Crystal	Space group	Case	Functional	Result	measured
cubic Sr4Se3O	Pm-3m	-	GGA-PBEsol	isotropic shear modulus μ (Hill approximation) 32.64 GPa; E_VRH 80.34 GPa; highest phonon frequency at q = 0 for the cell used in the calculation 184.4 cm^-1; Voigt-Reuss-Hill Poisson ratio ν_VRH 0.231; v_L (polycrystal) 4.507 km/s; polycrystalline shear wave velocity 2.667 km/s	-
zinc blende SnGe	-	-	PET-OMAD-S (machine-learned potential)	isotropic shear modulus μ (Hill approximation) 24.98 GPa; E_VRH 64.08 GPa; highest phonon frequency at q = 0 for the cell used in the calculation 226.7 cm^-1; enthalpy of mixing ΔH_mix with respect to pure Fd-3m germanium and Fd-3m tin 33.60 meV/atom; Voigt-Reuss-Hill Poisson ratio ν_VRH 0.283; v_L (polycrystal) 3.847 km/s	-
KAgVF6	F-43m	-	PET-OMat-S (machine-learned potential)	isotropic shear modulus μ (Hill approximation) 10.54 GPa; E_VRH 28.82 GPa; elastic constant C11 57.52 GPa; elastic constant C12 25.29 GPa; elastic constant C44 7.89 GPa; Voigt-Reuss-Hill Poisson ratio ν_VRH 0.367	-
cubic Au (gold)	Fm-3m	-	MACE-MPA-0 (machine-learned potential)	isotropic shear modulus μ (Hill approximation) 19.48 GPa; E_VRH 55.76 GPa; elastic constant C11 151.0 GPa; elastic constant C12 127.3 GPa; elastic constant C44 27.17 GPa; Voigt-Reuss-Hill Poisson ratio ν_VRH 0.431	shear modulus 28 GPa (fcc, polycrystal), Young's modulus 82.7 GPa (wrought), C11 192.5 GPa (single crystal, 300 K), C12 157 GPa (fcc, single crystal, 298 K), C44 42 GPa (fcc), Poisson's ratio 0.44 (polycrystal, 295 K)
Fe3Ag	Pm-3m	-	MACE-MPA-0 (machine-learned potential)	isotropic shear modulus μ (Hill approximation) 50.07 GPa; E_VRH 135.5 GPa; highest phonon frequency at q = 0 for the cell used in the calculation 229.0 cm^-1; enthalpy of mixing ΔH_mix with respect to pure Fm-3m silver and Fm-3m iron 256.2 meV/atom; Voigt-Reuss-Hill Poisson ratio ν_VRH 0.353; v_L (polycrystal) 5.097 km/s	-
wurtzite aluminum nitride	-	-	PET-OMAD-S (machine-learned potential)	isotropic shear modulus μ (Hill approximation) 117.1 GPa; E_VRH 292.1 GPa; elastic constant C11 370.2 GPa; elastic constant C12 130.8 GPa; elastic constant C13 93.83 GPa; elastic constant C33 362.1 GPa	shear modulus 127 GPa (typical polycrystalline ceramic, density 3.23 g/cm3), Young's modulus 345 GPa (hexagonal), C11 410.5 GPa (single crystal, ultrasonic pulse-echo), C12 149 GPa (wurtzite, 298 K), C13 100 GPa (wurtzite, 300 K), C33 395 GPa (wurtzite)
TaWN	R-3m	2 + 2 superlattice	PET-OMat-S (machine-learned potential)	isotropic shear modulus μ (Hill approximation) 70.46 GPa; E_VRH 194.6 GPa; elastic constant C11 373.7 GPa; elastic constant C12 226.0 GPa; elastic constant C13 230.2 GPa; elastic constant C33 334.2 GPa	-
trigonal CdZnSe2	P3m1	-	GGA-PBEsol	isotropic shear modulus μ (Hill approximation) 19.55 GPa; E_VRH 52.54 GPa; elastic constant C11 80.33 GPa; elastic constant C12 43.65 GPa; elastic constant C13 38.30 GPa	-
GaAlSb2	P-4m2	+2.4% biaxial strain in the (001) plane	GGA-PBEsol	isotropic shear modulus μ (Hill approximation) 29.30 GPa; E_VRH 72.86 GPa; elastic constant C11 88.94 GPa; elastic constant C12 18.60 GPa; elastic constant C13 35.57 GPa	-
CoZnAl	F-43m	-	MACE-MPA-0 (machine-learned potential)	isotropic shear modulus μ (Hill approximation) 23.84 GPa; E_VRH 66.66 GPa; elastic constant C11 146.9 GPa; elastic constant C12 90.47 GPa; elastic constant C44 21.29 GPa; Voigt-Reuss-Hill Poisson ratio ν_VRH 0.398	-
trigonal SrGaGeH	P3m1	-	GGA-PBEsol	isotropic shear modulus μ (Hill approximation) 42.78 GPa; E_VRH 100.9 GPa; elastic constant C11 142.5 GPa; elastic constant C12 33.25 GPa; elastic constant C13 22.68 GPa	-
MoW2	I4/mmm	-	PET-OMAD-S (machine-learned potential)	isotropic shear modulus μ (Hill approximation) 111.8 GPa; E_VRH 296.6 GPa; elastic constant C11 439.8 GPa; elastic constant C12 207.4 GPa; elastic constant C13 206.3 GPa; elastic constant C33 441.2 GPa	-